Simulation summary

[GW (G0W0 from r2SCAN)] rubidium hexafluorophosphate (#186), start: r²SCAN: calculated E_gap = 13.28 eV
[r²SCAN] cobalt monogermanide (#62): calculated E_gap = 0.17 eV; vs experimental value: CoGe (P213): band gap 0 eV (metallic, no gap)
[HSE06] SrAl2O(BO3)2 (#167): calculated E_gap = 6.42 eV
[r²SCAN] rock-salt calcium oxide, biaxially strained by +3.6% in the (001) plane: calculated E_gap = 4.01 eV; vs experimental value: unstrained CaO (Fm-3m): band gap 6.9 eV (direct, from optical data)
[HSE06@PBE] cubic cadmium selenide (#216), -0.8% strain applied along the [001] axis: calculated E_gap = 1.35 eV; vs experimental value: unstrained CdSe (zincblende, F-43m): band gap 1.7 eV (300 K)
[r2SCAN+rVV10] RbRuF6 (R-3): calculated E_gap = 2.26 eV
[LDA] Ge2SeTe (Cm), +0.75% uniaxial strain along [010]: calculated E_gap = 0.30 eV
[HSE06] rock-salt lithium iodide: calculated E_gap = 5.30 eV; vs experimental value: band gap 6.1 eV (rock salt, mostly low-temperature values)
[HSE06] CdSb2O4 (#12): calculated E_gap = 3.37 eV
[PBEsol] hcp lithium (#194), +1.5% strain applied along the [0001] axis: calculated E_gap = 0.00 eV; vs experimental value: unstrained Li (bcc, Im-3m): band gap 0 eV (a metal, no gap)
[HSE06@PBE] alpha-quartz beryllium fluoride: calculated E_gap = 10.87 eV
[r²SCAN] Rb2Ni3S4 (#69): calculated E_gap = 1.02 eV